First-principles data

## Ca₂Zr₃O₈ [#12]
Boltzmann equation in r2SCAN results
fraction of the phonon thermal conductivity carried by interband tunneling at 300 K (r2SCAN BTE): 5.81 %
lattice thermal conductivity anisotropy ratio κ_max/κ_min at 300 K (BTE, r2SCAN): 1.65
lattice thermal conductivity along the least conductive direction at 300 K (r2SCAN): 4.69 W/m-K
r2SCAN BTE mode-averaged phonon linewidth normalized by frequency at 300 K: 2.06 %
isotropic average of the lattice thermal conductivity tensor at 300 K (Boltzmann transport, r2SCAN meta-GGA): 6.34 W/m-K

## chalcopyrite ZnSnP₂
Boltzmann equation in r2SCAN+rVV10 results
fraction of the phonon thermal conductivity carried by interband tunneling at 300 K (r2SCAN BTE): 0.43 %
lattice thermal conductivity anisotropy ratio κ_max/κ_min at 300 K (BTE, r2SCAN): 1.03
minimum over directions of the lattice thermal conductivity κ_l at 300 K from r2SCAN Boltzmann transport: 39.87 W/m-K
r2SCAN BTE mode-averaged phonon linewidth normalized by frequency at 300 K: 0.34 %
isotropic average of the lattice thermal conductivity tensor at 300 K (Boltzmann transport, r2SCAN meta-GGA): 40.28 W/m-K
average lattice thermal conductivity at 300 K for a grain size of 20 nm (r2SCAN+rVV10): 4.4 W/m-K
lab value: thermal conductivity = 4.2 W/(m K) (polycrystal, 300 K, flash thermal diffusivity)

## Mg₃WN₄ [#31]
Boltzmann equation in r2SCAN results
fraction of the phonon thermal conductivity carried by interband tunneling at 300 K (r2SCAN BTE): 0.63 %
lattice thermal conductivity anisotropy ratio κ_max/κ_min at 300 K (BTE, r2SCAN): 1.32
minimum over directions of the lattice thermal conductivity κ_l at 300 K from r2SCAN Boltzmann transport: 31.51 W/m-K
r2SCAN BTE mode-averaged phonon linewidth normalized by frequency at 300 K: 0.66 %
orientationally averaged κ_lat at 300 K from r2SCAN: 37.3 W/m-K

## MoO₂Br₂ [#9]
Boltzmann equation in r2SCAN+D4 results
fraction of the phonon thermal conductivity carried by interband tunneling at 300 K (r2SCAN BTE): 5.94 %
isotropic average of the lattice thermal conductivity tensor at 300 K (Boltzmann transport, r2SCAN meta-GGA): 2.11 W/m-K
mean relative phonon linewidth at 300 K (dispersion-corrected r2SCAN): 2.4 %
minimum over directions of the lattice thermal conductivity κ_l at 300 K from r2SCAN Boltzmann transport: 0.49 W/m-K
lattice thermal conductivity anisotropy κ_max/κ_min at 300 K (dispersion-corrected r2SCAN): 6.76

## AcAs [#225]
Boltzmann equation in r2SCAN results
fraction of the phonon thermal conductivity carried by interband tunneling at 300 K (r2SCAN BTE): 0.00 %
lattice thermal conductivity anisotropy ratio κ_max/κ_min at 300 K (BTE, r2SCAN): 1.00
minimum over directions of the lattice thermal conductivity κ_l at 300 K from r2SCAN Boltzmann transport: 10.07 W/m-K
r2SCAN BTE mode-averaged phonon linewidth normalized by frequency at 300 K: 0.80 %
orientationally averaged κ_lat at 300 K from r2SCAN: 10.07 W/m-K

## Cu₂ZnSiTeS₃ [#8]
Boltzmann equation in r2SCAN results
fraction of the phonon thermal conductivity carried by interband tunneling at 300 K (r2SCAN BTE): 1.70 %
lattice thermal conductivity anisotropy ratio κ_max/κ_min at 300 K (BTE, r2SCAN): 1.27
minimum over directions of the lattice thermal conductivity κ_l at 300 K from r2SCAN Boltzmann transport: 5.11 W/m-K
average frequency-normalised phonon broadening at 300 K at the r2SCAN level: 2.9 %
orientationally averaged κ_lat at 300 K from r2SCAN: 5.65 W/m-K

## CdZn4S5 [P3m1]
Boltzmann equation in r2SCAN results
fraction of the phonon thermal conductivity carried by interband tunneling at 300 K (r2SCAN BTE): 1.64 %
lattice thermal conductivity anisotropy ratio κ_max/κ_min at 300 K (BTE, r2SCAN): 1.79
minimum over directions of the lattice thermal conductivity κ_l at 300 K from r2SCAN Boltzmann transport: 7.30 W/m-K
average frequency-normalised phonon broadening at 300 K at the r2SCAN level: 1.8 %
isotropic average of the lattice thermal conductivity tensor at 300 K (Boltzmann transport, r2SCAN meta-GGA): 11.16 W/m-K

## chalcopyrite MgSiP₂
Boltzmann equation in r2SCAN results
fraction of the phonon thermal conductivity carried by interband tunneling at 300 K (r2SCAN BTE): 1.00 %
lattice thermal conductivity anisotropy ratio κ_max/κ_min at 300 K (BTE, r2SCAN): 1.02
minimum over directions of the lattice thermal conductivity κ_l at 300 K from r2SCAN Boltzmann transport: 26.00 W/m-K
r2SCAN BTE mode-averaged phonon linewidth normalized by frequency at 300 K: 0.60 %
orientationally averaged κ_lat at 300 K from r2SCAN: 26.38 W/m-K

## Ag6Cd3Sb4Se9S3 [P1]
Boltzmann equation in r2SCAN results
fraction of the phonon thermal conductivity carried by interband tunneling at 300 K (r2SCAN BTE): 35.79 %
lattice thermal conductivity anisotropy ratio κ_max/κ_min at 300 K (BTE, r2SCAN): 1.14
minimum over directions of the lattice thermal conductivity κ_l at 300 K from r2SCAN Boltzmann transport: 0.41 W/m-K
r2SCAN BTE mode-averaged phonon linewidth normalized by frequency at 300 K: 6.69 %
orientationally averaged κ_lat at 300 K from r2SCAN: 0.44 W/m-K

## WTeS [P-3m1]
Boltzmann equation in r2SCAN+D4 results
fraction of the phonon thermal conductivity carried by interband tunneling at 300 K (r2SCAN BTE): 0.00 %
isotropic average of the lattice thermal conductivity tensor at 300 K (Boltzmann transport, r2SCAN meta-GGA): 29.79 W/m-K
mean relative phonon linewidth at 300 K (dispersion-corrected r2SCAN): 0.2 %
lattice thermal conductivity along the least conductive direction at 300 K (dispersion-corrected r2SCAN): 1.36 W/m-K
lattice thermal conductivity anisotropy ratio κ_max/κ_min at 300 K (BTE, r2SCAN): 32.36

## NbRhGe [P-62m]
Boltzmann equation in r2SCAN+rVV10 results
fraction of the phonon thermal conductivity carried by interband tunneling at 300 K (r2SCAN BTE): 5.87 %
r2SCAN BTE mode-averaged phonon linewidth normalized by frequency at 300 K: 1.61 %

## cubic CdS [#216]
Boltzmann equation in r2SCAN results
fraction of the phonon thermal conductivity carried by interband tunneling at 300 K (r2SCAN BTE): 0.69 %
lattice thermal conductivity anisotropy ratio κ_max/κ_min at 300 K (BTE, r2SCAN): 1.00
minimum over directions of the lattice thermal conductivity κ_l at 300 K from r2SCAN Boltzmann transport: 15.20 W/m-K
r2SCAN BTE mode-averaged phonon linewidth normalized by frequency at 300 K: 0.80 %
isotropic average of the lattice thermal conductivity tensor at 300 K (Boltzmann transport, r2SCAN meta-GGA): 15.20 W/m-K
lab value: CdS (P63mc): thermal conductivity = 16 W/(m K) (300 K)

## CsLaZnTe₃ [#63]
Boltzmann equation in r2SCAN+rVV10 results
fraction of the phonon thermal conductivity carried by interband tunneling at 300 K (r2SCAN BTE): 10.75 %
lattice thermal conductivity anisotropy ratio κ_max/κ_min at 300 K (BTE, r2SCAN): 3.61
minimum over directions of the lattice thermal conductivity κ_l at 300 K from r2SCAN Boltzmann transport: 0.39 W/m-K
r2SCAN BTE mode-averaged phonon linewidth normalized by frequency at 300 K: 3.08 %
isotropic average of the lattice thermal conductivity tensor at 300 K (Boltzmann transport, r2SCAN meta-GGA): 0.86 W/m-K

## chalcopyrite BeSnAs₂
Boltzmann equation in r2SCAN results
fraction of the phonon thermal conductivity carried by interband tunneling at 300 K (r2SCAN BTE): 0.41 %
lattice thermal conductivity anisotropy ratio κ_max/κ_min at 300 K (BTE, r2SCAN): 1.11
minimum over directions of the lattice thermal conductivity κ_l at 300 K from r2SCAN Boltzmann transport: 24.04 W/m-K
r2SCAN BTE mode-averaged phonon linewidth normalized by frequency at 300 K: 0.27 %
orientationally averaged κ_lat at 300 K from r2SCAN: 25.8 W/m-K

## BiAl₂Se₄ [#126]
Boltzmann equation in r2SCAN+rVV10 results
fraction of the phonon thermal conductivity carried by interband tunneling at 300 K (r2SCAN BTE): 5.06 %
lattice thermal conductivity anisotropy ratio κ_max/κ_min at 300 K (BTE, r2SCAN): 2.00
minimum over directions of the lattice thermal conductivity κ_l at 300 K from r2SCAN Boltzmann transport: 2.45 W/m-K
r2SCAN BTE mode-averaged phonon linewidth normalized by frequency at 300 K: 1.11 %
isotropic average of the lattice thermal conductivity tensor at 300 K (Boltzmann transport, r2SCAN meta-GGA): 3.27 W/m-K

## CaRh₂O₄ [#62]
Boltzmann equation in r2SCAN results
fraction of the phonon thermal conductivity carried by interband tunneling at 300 K (r2SCAN BTE): 3.36 %
lattice thermal conductivity anisotropy ratio κ_max/κ_min at 300 K (BTE, r2SCAN): 3.44
minimum over directions of the lattice thermal conductivity κ_l at 300 K from r2SCAN Boltzmann transport: 7.53 W/m-K
r2SCAN BTE mode-averaged phonon linewidth normalized by frequency at 300 K: 1.27 %
isotropic average of the lattice thermal conductivity tensor at 300 K (Boltzmann transport, r2SCAN meta-GGA): 14.69 W/m-K

## Zn₂PbGeAs₄ [#82]
Boltzmann equation in r2SCAN results
fraction of the phonon thermal conductivity carried by interband tunneling at 300 K (r2SCAN BTE): 0.89 %
r2SCAN BTE mode-averaged phonon linewidth normalized by frequency at 300 K: 1.05 %

## Ba3SbBO3 [P63/mmc]
Boltzmann equation in r2SCAN+rVV10 results
fraction of the phonon thermal conductivity carried by interband tunneling at 300 K (r2SCAN BTE): 6.09 %
lattice thermal conductivity anisotropy ratio κ_max/κ_min at 300 K (BTE, r2SCAN): 1.15
minimum over directions of the lattice thermal conductivity κ_l at 300 K from r2SCAN Boltzmann transport: 1.89 W/m-K
r2SCAN BTE mode-averaged phonon linewidth normalized by frequency at 300 K: 2.95 %
direction-averaged lattice thermal conductivity κ_L at 300 K from dispersion-corrected r2SCAN: 2.07 W/m-K